{"formula": "double-layer InBr3", "xc": "r2SCAN+rVV10", "interfacial work of separation [J/m²]": 0.177, "shear stiffness [GPa/nm]": 8.90, "interlayer distance between facing atomic planes [Å]": 3.21}
{"formula": "B-type yttria", "case": "fluorine at the oxygen position, 4i site at (0.03, 0, 0.66)", "xc": "r2SCAN with HSE06 band edges", "no. of unpaired electrons for defect charge +1": 0.00, "no. of unpaired electrons for defect charge 0": 1, "no. of unpaired electrons for defect charge -1": 0.00}
{"formula": "PbFCl-type neodymium oxychloride", "case": "magnesium at the neodymium position, in the growth limit that most favours this defect", "xc": "r2SCAN with HSE06 band edges", "remark": "further charges may be stable", "formation energy in the +1 charge state with the Fermi level at the valence band maximum [eV]": 1.80, "formation energy in the 0 charge state with the Fermi level at the valence band maximum [eV]": 2.52, "formation energy in the -1 charge state with the Fermi level at the valence band maximum [eV]": 3.54}
{"formula": "Zr3GaO", "sg": "Cmcm, no. 63", "xc": "r²SCAN", "total magnetic moment per atom [μB per atom]": 0.00}
{"formula": "BaSr3Au2", "sg": "C2/m, no. 12", "xc": "r²SCAN", "plasma frequency [eV]": 1.84, "root-mean-square Fermi velocity [×10⁵ m/s]": 2.92, "product of electrical resistivity ρ and carrier mean free path λ [×10⁻¹⁶ Ω m²]": 46.2, "plasma frequency along the direction where it is lowest [eV]": 1.80, "maximum plasma frequency [eV]": 1.92, "ρλ product along the best axis [×10⁻¹⁶ Ω m²]": 45.1}
{"formula": "C3H11ClNOP", "sg": "P-1, no. 2", "xc": "r2SCAN+rVV10", "Cl quadrupolar coupling constant CQ (absolute value) [MHz]": 4.99, "highest zero-field quadrupole resonance frequency of the Cl nuclei [MHz]": 2.55}
{"formula": "C8H18N2NiP2S2", "sg": "P21/c, no. 14", "xc": "r2SCAN+rVV10 shifted to the HSE06 gap", "lowest photon energy with direct absorption coefficient α_dir ≥ 1 μm⁻¹ [eV]": 4.14, "calculated offset of the absorption onset above the band gap [eV]": 0.10, "lowest photon energy with direct absorption coefficient α_dir ≥ 10 μm⁻¹ [eV]": 4.77, "optical absorption coefficient for vertical transitions at a wavelength of 589 nm [per μm]": 0.00, "limiting efficiency of a 0.5-micrometre-thick solar cell based on the direct absorption spectrum [%]": 0.0}
{"formula": "CuAgZnTiS4", "sg": "I-4, no. 82", "xc": "PBEsol", "formation energy per atom [eV per atom]": -0.72}
{"formula": "HfCo2Cu", "sg": "P4/mmm, no. 123", "xc": "r²SCAN", "interband contribution to ε2 at 3 eV": 26, "interband contribution to ε2 at 5 eV": 7.2}
{"formula": "Pt5AuZn2", "sg": "Pbam, no. 55", "case": "neutral gold-site vacancy, 32-site supercell", "xc": "SOGGA", "mean density of states in a window of roughly ±0.4 eV centred on EF [states/eV per atom]": 0.782}
{"formula": "TiIrSi", "sg": "Pnma, no. 62", "case": "(111) surface plane", "xc": "r²SCAN", "WF [eV]": 4.39}
{"formula": "SrMnCoP2", "sg": "I-4m2, no. 119", "xc": "r2SCAN + spin-orbit coupling", "μ_orb of Co (spins ∥ c) [μ_B]": 0.062, "orbital moment μL of Co for spins parallel to the a axis [μ_B]": 0.054}
{"formula": "Cd2SnGeP4", "sg": "I-4, no. 82", "case": "(110) surface plane, top layer CdGeP2, then P, from the bulk band edges", "xc": "HSE06", "surface EA [eV]": 4.26}
{"formula": "YAgSe2", "sg": "P212121, no. 19", "case": "silver-site vacancy, in the growth limit that most favours this defect", "xc": "r2SCAN with HSE06 band edges", "formation energy in the 0 charge state with the Fermi level at the valence band maximum [eV]": 0.70, "formation energy in the -1 charge state with the Fermi level at the valence band maximum [eV]": 0.73}
{"formula": "C12H16Br2CuN4O2", "sg": "P-1", "xc": "r2SCAN+rVV10", "total magnetic moment per atom [μB per atom]": 0.00}
{"formula": "Ba4BiSbO", "sg": "I4mm, no. 107", "xc": "r2SCAN + spin-orbit coupling", "remark": "The undoped crystal's own electrons and holes change the coefficient by 10 μV/K or more up to 10¹⁹ per cm³ at 900 K, and the second set's often at heavier doping and lower temperature too. Those values hang on the gap, and on giving electrons and holes the same relaxation time. r2SCAN usually makes a gap too narrow. HSE06 gives these bands a gap of 0.70 eV", "intrinsic Seebeck coefficient at 600 K [uV/K]": -24, "intrinsic Seebeck coefficient at 900 K [uV/K]": -36}
{"formula": "Y2Pd3PtGa4", "sg": "P-4m2, no. 115", "xc": "r²SCAN", "ρλ along the worst axis [×10⁻¹⁶ Ω m²]": 26.4}
{"formula": "kyawthuite (BiSbO4)", "sg": "C2/c", "case": "at 300 K", "xc": "r²SCAN", "cubic force at classical thermal amplitudes (% of harmonic)": 13, "percentage contribution of four-phonon processes to the scattering of heat-carrying phonons": 10, "coherence contribution to lattice thermal conductivity in percent": 4}
{"formula": "Er2Pd2In", "sg": "P4/mbm, no. 127", "case": "(201) surface plane, top layer Pd, then Er", "xc": "r²SCAN", "scalar surface stress ½ Tr f (positive if tensile) [N/m]": 0.9}
{"formula": "MnPd4", "sg": "P-1, no. 2", "case": "+1% strain applied along the [010] axis", "xc": "PBEsol+DMFT", "largest screened d-shell local moment in the paramagnetic phase [μ_B]": 4.144, "largest instantaneous d-shell magnetic moment [μ_B]": 4.216}
{"formula": "VNi14Zn", "sg": "P4/mmm, no. 123", "xc": "r²SCAN", "plasma frequency [eV]": 3.48, "root-mean-square Fermi velocity [×10⁵ m/s]": 2.26, "product of electrical resistivity ρ and carrier mean free path λ [×10⁻¹⁶ Ω m²]": 12.1, "plasma frequency along the direction where it is lowest [eV]": 2.93, "maximum plasma frequency [eV]": 3.72, "ρλ product along the best axis [×10⁻¹⁶ Ω m²]": 11.5}
{"formula": "Ca5Bi3O", "sg": "I4/mcm, no. 140", "case": "(101) surface plane, top layer a half-occupied layer of Ca, then Bi", "xc": "r2SCAN+rVV10", "displacement of surface calcium atoms away from the middle of the slab [Å]": -0.39}
{"formula": "SnS", "sg": "P-1", "case": "at 300 K", "xc": "r2SCAN+rVV10", "phonon thermal conductivity (κph) [W m⁻¹ K⁻¹]": 1.2, "isotope-pure lattice thermal conductivity (LTC) [W m⁻¹ K⁻¹]": 1.3, "lattice thermal conductivity at a crystallite size of 100 nm [W m⁻¹ K⁻¹]": 1.1, "lattice heat diffusivity [mm²/s]": 0.79, "volumetric specific heat at constant volume [MJ/(m³ K)]": 1.59, "anharmonic phonon linewidth as a percentage of phonon frequency (weighted by heat capacity)": 6.0, "measured": "SnS (Pnma): thermal conductivity = 2.42 W/(m K) (single crystal, 300 K, light flash and DSC)"}
{"formula": "BaCu4N2", "sg": "C2/m, no. 12", "xc": "r²SCAN", "ρ_calc [g/cm^3]": 6.94, "formation energy with respect to competing phases [meV per atom]": 110, "energy of cohesion [eV per atom]": 4.07, "density of states at the Fermi level [per eV per atom]": 0.28}
{"formula": "La2NiRhO6", "sg": "C2/m, no. 12", "xc": "r2SCAN+U", "EFG Vzz (La) [×10²¹ V/m²]": 14.0, "(Vxx − Vyy)/Vzz at the La site": 0.93, "La quadrupolar coupling constant CQ (absolute value) [MHz]": 69.5, "highest zero-field quadrupole resonance frequency of the La nuclei [MHz]": 13.5, "EFG Vzz (Ni) [×10²¹ V/m²]": 0.23, "(Vxx − Vyy)/Vzz at the Ni site": 0.42}
{"formula": "Cd3Zn2Te5", "sg": "Cm, no. 8", "case": "under biaxial strain of +1.6% in the (100) plane", "xc": "GLLB-SC", "calculated VBM–CBM gap [eV]": 1.33, "measured": "Zn0.40Cd0.60Te (alloy, F-43m): band gap = 1.84 eV (film, 4.5 K, exciton photoluminescence plus binding energy)"}
{"formula": "BaCo(CO3)2", "sg": "P-1, no. 2", "xc": "HSE06", "calculated lowest direct bandgap [eV]": 4.85}
{"formula": "Ba2Sn3O8", "sg": "C2/m, no. 12", "case": "under biaxial strain of -0.75% in the (001) plane", "xc": "HISS", "remark": "without LO-TO splitting", "highest Γ-point phonon frequency [cm⁻¹]": 664}
{"formula": "Al3P2Sb", "sg": "I-4m2", "case": "-1% uniaxial strain along [001]", "xc": "r²SCAN", "elastic strain energy [meV per atom]": 0.558, "axial stress under uniaxial loading (tensile positive) [GPa]": -0.762}
{"formula": "VW2Ru9", "sg": "P4/mmm, no. 123", "xc": "r²SCAN", "reflectivity (450 nm) [%]": 66, "reflectivity (550 nm) [%]": 69, "reflectivity (633 nm) [%]": 66, "reflectivity (650 nm) [%]": 67}
{"formula": "ZrRh6Ga5", "sg": "Cmmm", "xc": "r²SCAN", "volume-specific absorption cross-section σ_abs/V of a small sphere in H₂O (400–700 nm) [μm²/μm³]": 12, "volume-specific absorption cross-section σ_abs/V of a small sphere in H₂O (700–1350 nm) [μm²/μm³]": 5.5}
{"formula": "Yb2In", "sg": "Pnma", "xc": "r²SCAN", "average Bader volume of Yb [Å^3]": 21.4, "average Bader volume of In [Å^3]": 44.4}